TiCu4S4 (space group I-42m) by DFT-r2SCAN => average atomic volume at 300 K 17.42 A^3/atom, density at 300 K 4.56 g cm⁻³, static bulk modulus B0 84 GPa, modulus of hydrostatic compression at a temperature of 0 K 81 GPa, modulus of hydrostatic compression at a temperature of 300 K 78 GPa, heat capacity at constant pressure (T = 300 K) 206.1 J/(mol K)
CoSb3 (space group Im-3) by DFT-r2SCAN => average atomic volume at 300 K 23.41 A^3/atom, density at 300 K 7.52 g cm⁻³, static bulk modulus B0 92 GPa, modulus of hydrostatic compression at a temperature of 0 K 91 GPa, modulus of hydrostatic compression at a temperature of 300 K 89 GPa, heat capacity at constant pressure (T = 300 K) 95.2 J/(mol K) [experimental value: volume 23.05 Å³/atom (diffraction), density 7.64 g/cm³ (skutterudite), bulk modulus 95 GPa (skutterudite (CoAs3 type), powder, high-pressure XRD)]
ZrGd2O5 (space group Cmcm) by DFT-r2SCAN => average atomic volume at 300 K 16.28 A^3/atom, density at 300 K 6.19 g cm⁻³, static bulk modulus B0 144 GPa, modulus of hydrostatic compression at a temperature of 0 K 142 GPa, modulus of hydrostatic compression at a temperature of 300 K 141 GPa, heat capacity at constant pressure (T = 300 K) 162.4 J/(mol K)
M-type LuTaO4 (space group C2/c) by DFT-r2SCAN => average atomic volume at 300 K 11.95 A^3/atom, density at 300 K 9.72 g cm⁻³, static bulk modulus B0 172 GPa, modulus of hydrostatic compression at a temperature of 0 K 168 GPa, modulus of hydrostatic compression at a temperature of 300 K 164 GPa, heat capacity at constant pressure (T = 300 K) 115.2 J/(mol K) [experimental value: LuTaO4 (P2/c): volume 11.92 Å³/atom (diffraction); LuTaO4 (phase not stated): density 9.75 g/cm³]
L21 VCo2Si by DFT-r2SCAN => average atomic volume at 300 K 11.26 A^3/atom, density at 300 K 7.26 g cm⁻³, static bulk modulus B0 241 GPa, modulus of hydrostatic compression at a temperature of 0 K 236 GPa, modulus of hydrostatic compression at a temperature of 300 K 232 GPa, heat capacity at constant pressure (T = 300 K) 91.2 J/(mol K)
ScGd3O6 (space group R-3) by DFT-r2SCAN => average atomic volume at 300 K 14.81 A^3/atom, density at 300 K 6.87 g cm⁻³, static bulk modulus B0 150 GPa, modulus of hydrostatic compression at a temperature of 0 K 146 GPa, modulus of hydrostatic compression at a temperature of 300 K 145 GPa, heat capacity at constant pressure (T = 300 K) 206 J/(mol K)
NiAs-type CrTe by DFT-r2SCAN => average atomic volume at 300 K 24.12 A^3/atom, density at 300 K 6.18 g cm⁻³, static bulk modulus B0 65 GPa, modulus of hydrostatic compression at a temperature of 0 K 64 GPa, modulus of hydrostatic compression at a temperature of 300 K 61 GPa, heat capacity at constant pressure (T = 300 K) 50.2 J/(mol K) [experimental value: volume 21.31 Å³/atom (diffraction), bulk modulus 45.2 GPa]
GaAlP2 (space group R3m) by DFT-r2SCAN => average atomic volume at 300 K 20.56 A^3/atom, density at 300 K 3.20 g cm⁻³, static bulk modulus B0 89 GPa, modulus of hydrostatic compression at a temperature of 0 K 88 GPa, modulus of hydrostatic compression at a temperature of 300 K 87 GPa, heat capacity at constant pressure (T = 300 K) 84.8 J/(mol K)
A15 Mo3Si (space group Pm-3n) by DFT-r2SCAN => average atomic volume at 300 K 14.66 A^3/atom, density at 300 K 8.94 g cm⁻³, static bulk modulus B0 264 GPa, modulus of hydrostatic compression at a temperature of 0 K 261 GPa, modulus of hydrostatic compression at a temperature of 300 K 258 GPa, heat capacity at constant pressure (T = 300 K) 91.6 J/(mol K) [experimental value: volume 14.58 Å³/atom (diffraction), density 8.97 g/cm³ (A15, X-ray), heat capacity 93.12 J/(mol K) (295.99 K)]
VMgO3 (space group Cmcm) by r2SCAN+U => average atomic volume at 300 K 13.99 A^3/atom, density at 300 K 2.93 g cm⁻³, static bulk modulus B0 120 GPa, modulus of hydrostatic compression at a temperature of 0 K 116 GPa, modulus of hydrostatic compression at a temperature of 300 K 116 GPa, heat capacity at constant pressure (T = 300 K) 89.5 J/(mol K) [experimental value: VMgO3 (Cmmm): volume 13.88 Å³/atom (diffraction)]
Cd3Te2S (space group P3m1) by r2SCAN+rVV10 => average atomic volume at 300 K 31.36 A^3/atom, density at 300 K 5.51 g cm⁻³, static bulk modulus B0 47 GPa, modulus of hydrostatic compression at a temperature of 0 K 46 GPa, modulus of hydrostatic compression at a temperature of 300 K 46 GPa, heat capacity at constant pressure (T = 300 K) 144.6 J/(mol K)
MgZnSe2 (space group P-4m2) by r2SCAN+rVV10 => average atomic volume at 300 K 24.38 A^3/atom, density at 300 K 4.22 g cm⁻³, static bulk modulus B0 58 GPa, modulus of hydrostatic compression at a temperature of 0 K 58 GPa, modulus of hydrostatic compression at a temperature of 300 K 57 GPa, heat capacity at constant pressure (T = 300 K) 93.2 J/(mol K)
ordered In0.75Al0.25N (space group Cm) by DFT-r2SCAN => average atomic volume at 300 K 14.29 A^3/atom, density at 300 K 6.21 g cm⁻³, static bulk modulus B0 154 GPa, modulus of hydrostatic compression at a temperature of 0 K 150 GPa, modulus of hydrostatic compression at a temperature of 300 K 149 GPa, heat capacity at constant pressure (T = 300 K) 37.4 J/(mol K)
chalcopyrite AlAgSe2 by DFT-r2SCAN => average atomic volume at 300 K 24.80 A^3/atom, density at 300 K 4.90 g cm⁻³, static bulk modulus B0 59 GPa, modulus of hydrostatic compression at a temperature of 0 K 58 GPa, modulus of hydrostatic compression at a temperature of 300 K 57 GPa, heat capacity at constant pressure (T = 300 K) 92.8 J/(mol K) [experimental value: volume 23.83 Å³/atom (diffraction), density 5.07 g/cm³ (chalcopyrite, X-ray)]
PtTe2 (space group P-3m1) by r2SCAN+rVV10 => average atomic volume at 300 K 25.27 A^3/atom, density at 300 K 9.86 g cm⁻³, static bulk modulus B0 45 GPa, heat capacity at constant pressure (T = 300 K) 74.1 J/(mol K), mass-specific heat capacity at 300 K 0.164 J/(g K), electronic part of the specific heat 0.9 J/(mol K) [experimental value: volume 24.43 Å³/atom (diffraction), density 9.8 g/cm³ (CdI2 type, single crystal, slightly Pt-deficient, trace S, hydrostatic weighing), heat capacity 75.12 J/(mol K) (298.15 K, adiabatic calorimetry)]
orthorhombic MgSiN2 by DFT-r2SCAN => average atomic volume at 300 K 10.71 A^3/atom, density at 300 K 3.12 g cm⁻³, static bulk modulus B0 186 GPa, modulus of hydrostatic compression at a temperature of 0 K 181 GPa, modulus of hydrostatic compression at a temperature of 300 K 180 GPa, heat capacity at constant pressure (T = 300 K) 61.2 J/(mol K) [experimental value: density 3.12 g/cm³ (X-ray density, X-ray powder diffraction), bulk modulus 184 GPa (powder), heat capacity 61.72 J/(mol K) (polycrystal, 300 K, adiabatic calorimetry)]
AlB2-type TiB2 (space group P6/mmm) by DFT-r2SCAN => average atomic volume at 300 K 8.61 A^3/atom, density at 300 K 4.47 g cm⁻³, static bulk modulus B0 257 GPa, modulus of hydrostatic compression at a temperature of 0 K 250 GPa, modulus of hydrostatic compression at a temperature of 300 K 248 GPa, heat capacity at constant pressure (T = 300 K) 44.4 J/(mol K) [experimental value: volume 8.59 Å³/atom (diffraction), density 4520 kg/m³ (hexagonal), bulk modulus 260 GPa (powder, high-pressure X-ray diffraction), heat capacity 10.58 cal/(mol K) (298 K)]
CdZn7Se8 (space group F-43m) by DFT-r2SCAN => average atomic volume at 300 K 23.66 A^3/atom, density at 300 K 5.27 g cm⁻³, static bulk modulus B0 63 GPa, modulus of hydrostatic compression at a temperature of 0 K 62 GPa, modulus of hydrostatic compression at a temperature of 300 K 61 GPa, heat capacity at constant pressure (T = 300 K) 382 J/(mol K)
chalcopyrite MgSiP2 (space group I-42d) by DFT-r2SCAN => average atomic volume at 300 K 20.99 A^3/atom, density at 300 K 2.26 g cm⁻³, static bulk modulus B0 78 GPa, modulus of hydrostatic compression at a temperature of 0 K 77 GPa, modulus of hydrostatic compression at a temperature of 300 K 76 GPa, heat capacity at constant pressure (T = 300 K) 83.2 J/(mol K) [experimental value: volume 20.65 Å³/atom (diffraction), density 2.296 g/cm³ (chalcopyrite, X-ray)]
wurtzite-derived Mg2PN3 by DFT-r2SCAN => average atomic volume at 300 K 10.90 A^3/atom, density at 300 K 3.09 g cm⁻³, static bulk modulus B0 159 GPa, modulus of hydrostatic compression at a temperature of 0 K 155 GPa, modulus of hydrostatic compression at a temperature of 300 K 154 GPa, heat capacity at constant pressure (T = 300 K) 95.4 J/(mol K) [experimental value: volume 10.87 Å³/atom (diffraction)]
L12 Cu3Al (space group Pm-3m) by DFT-r2SCAN => average atomic volume at 300 K 12.26 A^3/atom, density at 300 K 7.37 g cm⁻³, static bulk modulus B0 151 GPa, modulus of hydrostatic compression at a temperature of 0 K 147 GPa, modulus of hydrostatic compression at a temperature of 300 K 142 GPa, heat capacity at constant pressure (T = 300 K) 96.0 J/(mol K) [experimental value: Cu3Al (phase not stated): heat capacity 97.24 J/(mol K) (290 to 373 K, mean over 17-100 C)]
Pt4Mg8B (space group Fd-3m) by DFT-r2SCAN => average atomic volume at 300 K 17.86 A^3/atom, density at 300 K 7.05 g cm⁻³, static bulk modulus B0 93 GPa, modulus of hydrostatic compression at a temperature of 0 K 91 GPa, modulus of hydrostatic compression at a temperature of 300 K 89 GPa, heat capacity at constant pressure (T = 300 K) 302 J/(mol K)
Nb2C (space group P-3m1) by DFT-r2SCAN => average atomic volume at 300 K 14.21 A^3/atom, density at 300 K 7.70 g cm⁻³, static bulk modulus B0 232 GPa, modulus of hydrostatic compression at a temperature of 0 K 228 GPa, modulus of hydrostatic compression at a temperature of 300 K 226 GPa, heat capacity at constant pressure (T = 300 K) 60.3 J/(mol K) [experimental value: density 7.85 g/cm³ (Mo2C type, x-ray); NbC0.5 (alloy, β-Nb2C): heat capacity 7.59 cal/(mol K) (298.15 K)]
Mo2Y2O7 (space group I41/a) by r2SCAN+U => average atomic volume at 300 K 12.56 A^3/atom, density at 300 K 5.79 g cm⁻³, static bulk modulus B0 195 GPa, modulus of hydrostatic compression at a temperature of 0 K 190 GPa, modulus of hydrostatic compression at a temperature of 300 K 187 GPa, heat capacity at constant pressure (T = 300 K) 219 J/(mol K) [experimental value: Mo2Y2O7 (Fd-3m): volume 12.17 Å³/atom (diffraction)]
MgBa2Ge2O7 (space group P-421m) by DFT-r2SCAN => average atomic volume at 300 K 16.49 A^3/atom, density at 300 K 4.67 g cm⁻³, static bulk modulus B0 81 GPa, modulus of hydrostatic compression at a temperature of 0 K 79 GPa, modulus of hydrostatic compression at a temperature of 300 K 78 GPa, heat capacity at constant pressure (T = 300 K) 233 J/(mol K)
WLuO4 (space group P2/c) by r2SCAN+U => average atomic volume at 300 K 11.90 A^3/atom, density at 300 K 9.84 g cm⁻³, static bulk modulus B0 174 GPa, modulus of hydrostatic compression at a temperature of 0 K 169 GPa, modulus of hydrostatic compression at a temperature of 300 K 165 GPa, heat capacity at constant pressure (T = 300 K) 115.8 J/(mol K)
B1 YN by DFT-r2SCAN => average atomic volume at 300 K 14.82 A^3/atom, density at 300 K 5.77 g cm⁻³, static bulk modulus B0 170 GPa, modulus of hydrostatic compression at a temperature of 0 K 166 GPa, modulus of hydrostatic compression at a temperature of 300 K 164 GPa, heat capacity at constant pressure (T = 300 K) 42.2 J/(mol K) [experimental value: volume 14.65 Å³/atom (diffraction), density 5.9 g/cm³ (cubic, theoretical (fully dense) density), heat capacity 39.3 J/(mol K) (298 K)]
Pb2O3 (space group P21/c) by DFT-r2SCAN => average atomic volume at 300 K 15.77 A^3/atom, density at 300 K 9.74 g cm⁻³, static bulk modulus B0 77 GPa, modulus of hydrostatic compression at a temperature of 0 K 75 GPa, modulus of hydrostatic compression at a temperature of 300 K 74 GPa, heat capacity at constant pressure (T = 300 K) 108.0 J/(mol K) [experimental value: volume 15.28 Å³/atom (diffraction), density 10.05 g/cm³ (monoclinic), heat capacity 107.7 J/(mol K) (298.15 K)]
YAG (Al5Y3O12) (space group Ia-3d) by DFT-r2SCAN => average atomic volume at 300 K 10.95 A^3/atom, density at 300 K 4.50 g cm⁻³, static bulk modulus B0 187 GPa, modulus of hydrostatic compression at a temperature of 0 K 182 GPa, modulus of hydrostatic compression at a temperature of 300 K 180 GPa, heat capacity at constant pressure (T = 300 K) 352 J/(mol K) [experimental value: volume 10.82 Å³/atom (296 K, diffraction), density 4.55 g/cm³ (garnet, specific gravity), bulk modulus 187 GPa (garnet), heat capacity 350 J/(mol K) (garnet, 296 K)]
delafossite CuLaO2 (space group R-3m) by DFT-r2SCAN => average atomic volume at 300 K 18.20 A^3/atom, density at 300 K 5.35 g cm⁻³, static bulk modulus B0 107 GPa, modulus of hydrostatic compression at a temperature of 0 K 105 GPa, modulus of hydrostatic compression at a temperature of 300 K 105 GPa, heat capacity at constant pressure (T = 300 K) 84.4 J/(mol K) [experimental value: volume 18.10 Å³/atom (diffraction), bulk modulus 154 GPa (delafossite, rhombohedral, powder, high-pressure XRD)]
FeMnGe (space group P-3m1) by DFT-r2SCAN => average atomic volume at 300 K 13.38 A^3/atom, density at 300 K 7.59 g cm⁻³, static bulk modulus B0 89 GPa, modulus of hydrostatic compression at a temperature of 0 K 86 GPa, modulus of hydrostatic compression at a temperature of 300 K 80 GPa, heat capacity at constant pressure (T = 300 K) 72.9 J/(mol K)
ζ-Mn2N (space group Pbcn) by DFT-r2SCAN => average atomic volume at 300 K 11.28 A^3/atom, density at 300 K 6.08 g cm⁻³, static bulk modulus B0 110 GPa, modulus of hydrostatic compression at a temperature of 0 K 108 GPa, modulus of hydrostatic compression at a temperature of 300 K 106 GPa, heat capacity at constant pressure (T = 300 K) 65.4 J/(mol K) [experimental value: Mn2N (phase not stated): density 6.572 g/cm³ (X-ray density)]